Fe4Ir2InSi (space group P-4m2)
functional: DFT (r2SCAN)
Fe 3d projected DOS at the Fermi level (states/eV per Fe atom): 0.61
Ir 5d projected DOS at the Fermi level (states/eV per Ir atom): 0.50
In 5s projected DOS at the Fermi level (states/eV per In atom): 0.023
In 5p projected DOS at the Fermi level (states/eV per In atom): 0.20
Si 3p projected DOS at the Fermi level (states/eV per Si atom): 0.20

amorphous WO3, O vacancy
functional: hybrid DFT (HSE06)
remark: this method missed its lab check; a learned potential made the glass; only 2 of 6 sites gave a value
σ of the vertical level E − EV over sites, q = 0 → +1: 0.31 eV

Au3In3Sb (space group R-3)
functional: DFT (PBEsol)
electronic density of states near the Fermi level (within about 0.4 eV): 0.378 states/eV per atom
elastic stiffness constant C11: 79.61 GPa
elastic stiffness constant C12: 75.07 GPa
elastic stiffness constant C13: 50.61 GPa
elastic stiffness constant C33: 68.31 GPa
elastic stiffness constant C44: 7.97 GPa

Ca2Ni4AlGe3 (space group P-4m2)
functional: DFT (r2SCAN)
3d-projected electron count per Ni site in the occupied bands: 8.9
mean energy of the filled nickel 3d states measured from the Fermi level: -2.02 eV
3p-projected electron count per Al site in the occupied bands: 2.4
mean energy of the filled aluminum 3p states measured from the Fermi level: -3.40 eV
4s-projected electron count per Ge site in the occupied bands: 1.5
mean energy of the filled germanium 4s states measured from the Fermi level: -9.04 eV

TiTa3W4 (space group Im-3m)
functional: DFT (r2SCAN)
mass density: 16.59 g/cm^3
atomisation energy per atom: 7.59 eV per atom
DOS at EF: 1.001 per eV per atom

N2O (space group Pnma)
functional: rev-vdW-DF2
total magnetic moment per atom: 0.0 μ_B/atom

Tb16B4Br23 (space group C2/m), (001) surface, ending in Br (out of 3 Br) over 2 Br (out of 3 Br) and 2 Tb
functional: r²SCAN+rVV10
outward relaxation of surface Br atoms relative to the slab center: -0.01 angstrom

Co2V2O7 (space group C2/m)
functional: r²SCAN+U shifted to the HSE06 gap
computed absorption onset energy minus bandgap: 0.20 eV
photon energy at which the direct absorption coefficient reaches 10 μm⁻¹: 2.99 eV
α_direct at λ = 589 nm: 0.00 per μm
theoretical maximum power conversion efficiency of a 0.5 μm thick solar cell from direct absorption: 7.1 %

LaAgSb (space group P63/mmc)
functional: r²SCAN+rVV10
electronic density of states at the Fermi level N(EF): 0.081 per eV per atom

InAsS3 (space group Cmc21), arsenic interstitial
functional: r²SCAN+rVV10 with HSE06 band edges
remark: further charges may be stable
E_ZPL (hole capture, initial charge -1): 0.91 eV
reorganisation energy λ for hole capture by a centre of charge -1: 0.61 eV

Rh2SnSb (space group Pmn21)
functional: DFT (r2SCAN)
bare plasma frequency ωpl: 3.53 eV
rms Fermi velocity ⟨v_F²⟩^(1/2): 7.44 ×10⁵ m/s
bulk resistivity × electron mean free path: 30.0 ×10⁻¹⁶ Ω m²
minimum plasma frequency: 2.46 eV
Drude plasma energy (maximum over directions): 4.83 eV
ρ × λ (best axis): 16.3 ×10⁻¹⁶ Ω m²

Fe9O10 (space group P-1)
functional: r²SCAN+U
heat capacity per unit mass at constant volume and 298 K: 0.590 kJ/(kg K)

Y2O3, S_i migration, bixbyite, -2 charge state
functional: DFT (r2SCAN)
remark: In r2SCAN a form with the displaced host atom further from the guest, or the host further rearranged, lies up to 1.1 eV below the lowest compact form; this method missed its lab check
Em (3D): 1.69 eV

Ti2V3Ru (space group P63/mmc)
functional: DFT (r2SCAN)
Im ε_inter at ħω = 3 eV: 21
Im ε_inter at ħω = 5 eV: 8.7

K3Pm3US8 (space group R-3m)
functional: hybrid DFT (HSE06)
remark: 4f levels left out
computed smallest direct gap: 2.64 eV

CaNi2Ir3 (space group P6/mmm)
functional: DFT (r2SCAN)
400–700 nm absorption cross section per volume of a sphere in water in the small-particle limit: 9.8 μm²/μm³
700–1350 nm absorption cross section per volume of a sphere in water in the small-particle limit: 3.3 μm²/μm³

MgTaPd2 (space group P4/mmm)
functional: DFT (r2SCAN)
hyperbolic bandwidth: 0.00 eV
mean imaginary part of the interband dielectric function from 800 to 2500 nm: 36

RbZnP3O9 (space group R32)
functional: DFT (r2SCAN)
E_hull: 8 meV/atom
atomisation energy per atom: 5.02 eV per atom
mass density: 2.88 g/cm^3

ScCu2Si3 (space group C2/m)
functional: DFT (r2SCAN)
product of resistivity and electron mean free path along the least favourable axis: 38.5 ×10⁻¹⁶ Ω m²

W2ZnO4 (space group Fd-3m), biaxial ε∥ = -2.25%, (111) plane
functional: HISS
electronic density of states near the Fermi level (within about 0.4 eV): 0.298 states/eV per atom
strain energy Es: 4.318 meV/atom
average in-plane stress (tensile positive): -2.655 GPa

Y3MnGa3 (space group C2/m)
functional: DFT (r2SCAN)
electronic density of states at the Fermi level N(EF): 0.47 per eV per atom

BaMg2In4Al (space group R-3m)
functional: DFT (r2SCAN)
cell volume per atom: 27 Å3/atom

Cs2TiF6 (space group Fm-3m)
functional: r²SCAN shifted to the HSE06 gap
long-wavelength refractive index: 1.50
high-frequency dielectric constant: 2.25
refractive index at a wavelength of 589 nm: 1.51
Abbe's number: 63
photon energy at which the direct absorption coefficient reaches 1 μm⁻¹: 7.38 eV
computed absorption onset energy minus bandgap: 0.03 eV

CrVO4-type VPO4 (space group Cmcm), at 300 K
functional: r²SCAN+U
lattice thermal conductivity along the a axis: 26 W/(m K)
lattice contribution to the b-axis thermal conductivity: 20 W/(m K)
lattice thermal conductivity κl in the c direction: 18 W/(m K)

Sc3RuC3 (space group Cmcm)
functional: DFT (r2SCAN)
E_f: -0.5 eV per atom

Mn3Fe3Te2O16 (space group P1)
functional: r²SCAN+U
effective mass of holes in the [110] direction: 1.7 mₑ
hole mass 11° off [1−10]: 19 mₑ

LiSrGaN2 (space group C2/m)
functional: an estimate of Ce³⁺'s light (PBEsol ΔSCF and a learned potential's force constants)
estimated ΔE_Stokes(Ce³⁺): 0.21 eV
estimated PL linewidth of each Ce(III) doublet component at T = 300 K: 187 meV

PtP2S6 (space group C2), fluorine-for-sulfur substitution, 4c site (0.24, -0.0, 0.76), most favorable growth conditions for this defect
functional: r²SCAN+rVV10 with HSE06 band edges
energy of formation for net charge +1 with the electron chemical potential at the VBM: 0.38 eV
energy of formation for net charge 0 with the electron chemical potential at the VBM: 1.05 eV
energy of formation for net charge -1 with the electron chemical potential at the VBM: 2.75 eV

Ti3Ni4Si4 (space group Immm)
functional: DFT (r2SCAN)
B0: 188 GPa

AmVO4 (space group Fddd)
functional: DFT (r2SCAN)
modulus of the oxygen nuclear quadrupole coupling e²Qq/h: 1.28 MHz
highest-frequency O NQR line: 0.357 MHz

stannite Cu2HgSnSe4
functional: CAM-B3LYP
computed direct band gap: 2.592 eV
experiment: band gap 0.17 eV (tetragonal)

Ba5Ru2O9(O2) (space group C2/c)
functional: DFT (r2SCAN)
mass density: 6.34 g/cm^3
signed distance to the hull of all other phases (positive above): -27 meV/atom
atomisation energy per atom: 5.27 eV per atom